First-principles data

Q: What does DFT (r2SCAN) give for Na6Mn5S8 [C2, no. 5]?
A: The formation energy is -1.20 eV per atom.

Task: estimate the DFT (r2SCAN) result for KBa2Mn2Bi5 [Cmcm, no. 63].
Answer: formation energy -0.61 eV per atom

Q: What does DFT (r2SCAN) give for Ba3Sc2As2O5 [C2/m, no. 12]?
A: The formation energy is -2.76 eV per atom.

Q: What does DFT (PBE) give for SmNi3Sn2 [P6/mmm]?
A: The formation energy is -0.34 eV per atom.

Q: What does DFT (PBE) give for Cs2CdCl4 [Fd-3m, no. 227]?
A: The formation energy is -1.63 eV per atom.
Measurements on Cs2CdCl4 (I4/mmm) find a formation enthalpy of -1326 kJ/mol, or -1.963 eV/atom (powder, 298.1 K, solution calorimetry).

Q: What does DFT (r2SCAN) give for Y2Po3O9 [C2, no. 5]?
A: The formation energy is -2.07 eV per atom.

Task: estimate the DFT (r2SCAN) result for LiScAs2O7 [C2, no. 5].
Answer: formation energy -2.13 eV per atom

Q: What does DFT (r2SCAN) give for SrRuNbO6 [P-31m]?
A: The formation energy is -2.38 eV per atom.

Q: What does DFT (r2SCAN) give for NaMg3In2 [P4/mmm, no. 123]?
A: The formation energy is -0.12 eV per atom.

Q: What does DFT (r2SCAN) give for AgI [P6_3/mmc, no. 194]?
A: The formation energy is -0.26 eV per atom.
Experimentally, AgI (iodargyrite, P63mc) has a formation enthalpy of -14.91 kcal/mol (298 K).

Q: What does r2SCAN+U give for FeMoO4 [I-4m2]?
A: The formation energy is -1.77 eV per atom.
When FeMoO4 (phase not stated) is measured, the formation enthalpy is -257 kcal/mol (298 K).

Q: What does DFT (r2SCAN) give for CaSb2O6 [P6_3/mcm, no. 193]?
A: The formation energy is -2.05 eV per atom.

Task: estimate the DFT (PBEsol) result for LaSc3P4 [Pm-3m, no. 221].
Answer: formation energy -1.40 eV per atom

Q: What does r2SCAN+rVV10 give for Zn4Te5 [C2, no. 5]?
A: The formation energy is -0.41 eV per atom.

Task: estimate the hybrid DFT (HSE06) result for BaNd2PtO5 [P4/mbm, no. 127].
Answer: formation energy -2.71 eV per atom

Q: What does DFT (r2SCAN) give for K2Cd2SnSb [P4mm, no. 99]?
A: The formation energy is -0.37 eV per atom.

Q: What does r2SCAN+rVV10 give for K2PbMgI6 [R3, no. 146]?
A: The formation energy is -1.22 eV per atom.

Task: estimate the r2SCAN+rVV10 result for TlCrO2 [R-3m, no. 166].
Answer: formation energy -1.72 eV per atom

Q: What does r2SCAN+D4 give for PNH3Cl3 [Pmn2_1, no. 31]?
A: The formation energy is -0.61 eV per atom.

Q: What does DFT (r2SCAN) give for BeIn2S4 [I-42m]?
A: The formation energy is -0.88 eV per atom.

Q: What does revTPSS give for Ga2NSb [P3m1, no. 156]?
A: The formation energy is -0.06 eV per atom.

Q: What does r2SCAN+rVV10 give for Cs3HgBr5 [I4/mcm, no. 140]?
A: The formation energy is -1.58 eV per atom.

Task: estimate the HSE06+D3 result for HgCl [R3m, no. 160].
Answer: formation energy -0.58 eV per atom
Experimentally, Hg2Cl2 (I4/mmm) has a formation enthalpy of -265.22 kJ/mol (298 K).

Q: What does DFT (r2SCAN) give for SrSc2S4 [Pnma, no. 62]?
A: The formation energy is -2.31 eV per atom.

Q: What does DFT (r2SCAN) give for U4Os7Ge6 [Im-3m, no. 229]?
A: The formation energy is -0.43 eV per atom.

Task: estimate the DFT (r2SCAN) result for Rb2ZnFe2S4 [P4_2/nnm, no. 134].
Answer: formation energy -0.94 eV per atom

Task: estimate the DFT (PBEsol) result for In2PSb [P3m1].
Answer: formation energy -0.07 eV per atom

Q: What does DFT (r2SCAN) give for ε-Ag2V4O11 [C2/m, no. 12]?
A: The formation energy is -2.10 eV per atom.

Task: estimate the DFT (r2SCAN) result for BaTiO3 [Pnma, no. 62].
Answer: formation energy -3.40 eV per atom
Experiment gives BaTiO3 (P4mm) a formation enthalpy of -1660 kJ/mol, or -3.441 eV/atom (298 K, Barin's thermochemical tables).

Q: What does DFT (r2SCAN) give for Mg(N3)2 [Pnnm, no. 58]?
A: The formation energy is 0.02 eV per atom.

Q: What does DFT (PBE) give for beta-LiAl [Fd-3m]?
A: The formation energy is -0.19 eV per atom.
Experimentally, LiAl (Fd-3m) has a formation enthalpy of -13 kcal/mol (298 K).

Q: What does DFT (r2SCAN) give for Nb3ReCo2 [P4/mmm, no. 123]?
A: The formation energy is -0.19 eV per atom.